Calculated properties

r²SCAN+rVV10 gives CaBi3Se6 (P21/m) a volume per atom of 28.4 Å^3/atom.

r²SCAN predicts that RuCo4Ni5 (P3m1) has a density of states within about 0.2 eV of the Fermi energy of 1.161 states/eV per atom, a spin polarization around the Fermi energy of -57.87 % and a largest local magnetic moment (spin contribution) of 1.971 Bohr magnetons.

r²SCAN predicts that NiGe (P4/nmm) (remark: metallic, and in good metals electrons carry most of the heat) has a κ_e (Wiedemann–Franz, 300 K) of 70 W/m·K, a bulk/shear modulus ratio of 2.90, a longitudinal acoustic velocity of 5.10 km/s, a transverse speed of sound of 2.48 km/s, an average elastic wave velocity v_m of 2.78 km/s, a Debye temperature (Θ_D) of 353 K and a minimum lattice thermal conductivity of 1.0 W/m·K.

r²SCAN predicts that NbNi15Ge4 (P4/mmm) has an electric field gradient (EFG) V_zz at niobium nuclei of 2.77 ×10²¹ V/m², an EFG asymmetry parameter η at the Nb site of 0.00, a magnitude of the Nb quadrupole coupling constant of 21.4 MHz and a highest Nb NQR frequency of 3.57 MHz.

r²SCAN gives Ru2Si (C2/m) a C46 of 6.3 GPa.

r²SCAN+rVV10 gives a-Ge27Se45Te28 (remark: a learned potential made the glass; its conductivities tend to be high) a glass-limit thermal conductivity at 300 K from Cahill's formula of 0.24 W/m·K, a κ_min (Cahill-Pohl, high-T limit) of 0.24 W/m·K, a longitudinal speed of sound of 2.11 km/s and a shear-wave velocity V_S of 1.13 km/s.

r²SCAN+D3(BJ) gives α-tetrathiafulvalene (C6H4S4) (P21/c) (at 0.5 GPa) a volume per atom of 13.1 Å^3/atom. As measured, C6H4S4 (P21/c) at ambient pressure has a volume of 14.38 Å³/atom (290 K, diffraction).

r²SCAN gives BaCaScNbO6 (F-43m) (remark: doubtful: the cell and its end members may not have kept one structure) an energy of mixing ΔE_mix (reference states: Ba2ScNbO6 and Ca2ScNbO6, both in space group Fm-3m) of 11.93 meV atom⁻¹.

r²SCAN predicts that Y3AgSiS7 (P63) has an rms vibrational amplitude of silver along a single axis at T = 298 K of 0.107 Å, an rms vibrational amplitude of yttrium along a single axis at T = 298 K of 0.091 Å, an rms vibrational amplitude of silicon along a single axis at T = 298 K of 0.081 Å and an rms vibrational amplitude of sulfur along a single axis at T = 298 K of 0.089 Å.

r²SCAN predicts that Sc6Al2CO (Fm-3m) has a plasma energy of 3.04 eV, a √⟨v_F²⟩ of 3.53 ×10⁵ m/s and a ρλ of 19.3 ×10⁻¹⁶ Ω m².

r²SCAN gives BaYGe2 (P21/m) a formation energy per atom of -0.76 eV per atom.

r²SCAN predicts that SnSe (Pbca) has a mass per unit volume of 5.54 g/cm^3, a formation energy with respect to competing phases of 23 meV atom⁻¹ and a cohesion energy of 3.33 eV per atom. When SnSe (Pnma) is measured, the cohesive energy is 619 kJ/mol, or 3.21 eV per atom (heats of formation). When SnSe (orthorhombic, Pnma) is measured, the density is 6.179 g/cm³ (300 K).

r²SCAN predicts that CuBeGaSe3 (Cm) has a per-atom electron population of the occupied Cu(3d) states of 9.8, a centroid of the occupied Cu 3d PDOS (E_VBM = 0) of -1.92 eV, a per-atom electron population of the occupied Ga(4s) states of 1.1, a centroid of the occupied Ga 4s PDOS (E_VBM = 0) of -8.07 eV, a per-atom electron population of the occupied Ga(4p) states of 1.7 and a per-atom electron population of the occupied Se(4p) states of 4.5.

r²SCAN+rVV10 gives the I4/mmm In(101)/Pm-3m LaPd3(111) interface an ideal work of separation of 2.17 J/m^2, a shortest distance across the interface of 2.73 Å and a work function difference (In minus LaPd3) of 0.185 eV.

HISS predicts that Au2InGaTe4 (I-42m) has a theoretical minimum vertical band gap of 0.260 eV.

HSE predicts that holes in Dy2O2(CN2) (P-3m1) has a thermoelectric power (TEP) at 600 K with doping of 1e+18 per cubic centimetre of 785 μV/K, a thermoelectric power (TEP) at 600 K with doping of 1e+19 per cubic centimetre of 586 μV/K, a thermoelectric power (TEP) at 600 K with doping of 1e+20 per cubic centimetre of 388 μV/K and a thermoelectric power (TEP) at 600 K with doping of 1e+21 per cubic centimetre of 192 μV/K.